At the DFT-r2SCAN level, RaAg6F12 (No. 166) shows a formation enthalpy of -1.72 eV atom⁻¹. At the DFT-r2SCAN level, Y3FeGa3Ge2 (No. 189) shows a mean Bader charge on yttrium atoms of 1.60 e, a mean Bader charge on iron atoms of -0.59 e, a mean Bader charge on gallium atoms of -0.35 e and a mean Bader charge on germanium atoms of -1.58 e. At the DFT-PBEsol level, nickel replacing gold (Ni_{Au}) (site 5 of 6) in LaAu10Ag2 (No. 2) (1 out of 20) shows a substitutional energy of 0.82 eV. According to DFT-r2SCAN, Li5Ti8O16 (P-42m) (wavelength: 555, thickness: 200) has a redness (a*) of -3, a yellowness (b*) of 17, a chroma C* of 17, a solar absorptance of a flat surface of 58 % and a width of the spectral range with hyperbolic behavior of 0.74 eV. At the DFT-HSE06 level, a vacancy on the copper sublattice (V_{Cu}) in CuNbS3 (No. 62) shows a charge-state transition level (−/+) referenced to the VBM of 0.14 eV and a charge-state transition level (−/+) under the CBM of 0.87 eV. At the DFT-HSE06 level, RbLaSe2 (No. 166) shows a calculated energy band gap of 3.00 eV. According to DFT-HSE06, Rb4Fe3F12 (No. 12) has a maximum absolute local magnetic moment on Fe (atomic-sphere integration) of 4.04 μ_B and a maximum absolute local magnetic moment on F (atomic-sphere integration) of 0.13 μ_B. According to r2SCAN+SOC, holes in the valence band of Na2GeO3 (No. 36) has a S (600 K, doping 1e+18 cm⁻³) of 826 μV/K, a S (600 K, doping 1e+19 cm⁻³) of 628 μV/K, a S (600 K, doping 1e+20 cm⁻³) of 430 μV/K and a S (600 K, doping 1e+21 cm⁻³) of 232 μV/K. According to r2SCAN+rVV10, CsPd2Cl8 (No. 10) has a CIE 1976 lightness of 66, an a* of -6, a b* value of 5 and a metric chroma C*ab of 8. At the r2SCAN+rVV10 level, the MgAu(110)/CuAl2(110) interface, coincidence cell 4 shows an interfacial work of separation of 1.98 J/m^2, a shortest nearest-neighbor distance across the interface of 2.45 Å and a V_CPD of -0.411 eV. At the r2SCAN+rVV10 level, BiSiSe3 (No. 148) (T = 600 K) shows a cubic-to-harmonic force ratio in percent at classical thermal displacements of 24, a 4ph percentage of the scattering rate of heat-carrying modes of 14 and a coherences' conductivity κC as a percentage of total lattice thermal conductivity of 13. According to DFT-r2SCAN, LiYSe2 (R-3m) has a bulk modulus of 44 GPa. At the r2SCAN with HSE06 band edges level, interstitial tantalum (Ta_{i}) in AlTaO4 (No. 109) (remark: further charges may be stable) shows a charge-state transition level (0/+) referenced to the VBM of 3.86 eV, a charge-state transition level (0/+) under the CBM of 0.42 eV, a charge-state transition level (−/0) referenced to the VBM of 4.08 eV and a charge-state transition level (−/0) under the CBM of 0.19 eV. According to DFT-r2SCAN, TiNi3Zn2 (No. 123) has a magnitude of the Zn quadrupole coupling constant of 1.18 MHz and a highest zero-field quadrupole resonance frequency of the Zn nuclei of 0.353 MHz. According to DFT-r2SCAN, MgInGaF6 (No. 149) (remark: signs depend on the cell's orientation) has an ionic contribution to the Pockels coefficient r22 of -1.46 pm/V and an ionic contribution to the Pockels coefficient r41 of 0.98 pm/V. According to DFT-r2SCAN, YMg3Rh (No. 11) has a bulk modulus of 56 GPa. At the DFT-r2SCAN level, Ca2CuBe2P3 (P63/mmc) shows an electronic DOS at the Fermi energy of 0.045 per eV per atom. At the DFT-PBEsol level, Ni3Pt (No. 47) shows a ρa(300 K) of 3.4 μΩ-cm, a b-axis resistivity at 300 K of 3.9 μΩ-cm and a ρc(300 K) of 3.5 μΩ-cm. According to DFT-r2SCAN, TlTcF6 (No. 166) has a magnetisation μ0M of 0.18 T. According to r2SCAN+rVV10, BaZrH2Cl8 (No. 2) has a formation enthalpy of -1.83 eV atom⁻¹. At the DFT-PBEsol level, Mg2Ru5B4 (No. 55) shows a ħω_max of 89 meV. At the derived from the RPA on the volume (on r2SCAN's orbitals) level, LiBaLaTeO6 (No. 146) shows a density (RPA) of 6.50 g/cm3. According to r2SCAN+U, CaMnO3 (No. 139) has a Vzz(Mn) of -0.50 ×10²¹ V/m², an EFG asymmetry (Mn) of 0.32, a magnitude of the Mn quadrupole coupling constant of 4.03 MHz and a highest zero-field quadrupole resonance frequency of the Mn nuclei of 1.18 MHz. At the r2SCAN+rVV10 shifted to the HSE06 gap level, Cs3NdAc2Se6 (No. 12) shows a n∞ of 2.20, an electronic part of the relative permittivity (εel) of 4.83, a refractive index at 589 nm of 2.32, a long-wavelength refractive-index anisotropy of 0.076, an optical anisotropy Δn (589 nm) of 0.103 and an Abbe number (νd) of 12. According to DFT-r2SCAN, the Ag2HgSiS3Se(0 1 0) surface (No. 8) (7.9-Å-thick slab) has a calculated minimum direct energy gap of 1.910 eV. According to DFT-r2SCAN, Sr2CuAsN (No. 11) has an elastic tensor component C44 of 40.7 GPa, an elastic tensor component C55 of 28.9 GPa, an elastic tensor component C66 of 31.5 GPa, an elastic tensor component C15 of 4.1 GPa, an elastic tensor component C25 of 2.0 GPa and an elastic tensor component C35 of -1.2 GPa. At the r2SCAN+rVV10 level, tin replacing cobalt (Sn_{Co}) in B2 CoGa (1 out of 16) shows a substitutional energy of 2.69 eV. At the r2SCAN+rVV10 level, the Mo3Ga(100)/CdAs2O6(10-12) interface (remark: this method failed a lab check: work of separation) shows an interfacial work of separation of 3.00 J/m^2. Experiment gives Y2Ti2O7 (Fd-3m) a refractive index of 2.34 (quoted bulk value). According to r2SCAN, of the electrons alone, at long wavelengths, Y2Ti2O7 (No. 14) has an optical birefringence of 0.029 and an optical refractive index of 1.975. At the DFT-r2SCAN level, hydrogen in an interstitial position complexed with nitrogen replacing oxygen (H_{i}–N_{O}) in hexagonal La2O3 (No. 164) (remark: the host may rearrange around N_O–H_i(+6); N_O–H_i(+6) may not be converged; the host may rearrange around N_O(+5); N_O(+5) may not be converged) shows a binding energy (energy released on pairing) for N_{O}^5+ + H_{i}^+ ⇌ (N_{O}-H_{i})^6+ of -0.41 eV. According to DFT-r2SCAN, a TiAl3 contact to 4H-SiC(000-1) has an interfacial energy of 1.57 J/m^2. According to DFT-r2SCAN, Sc2Mn2C3 (No. 12) has a bulk modulus of 153 GPa.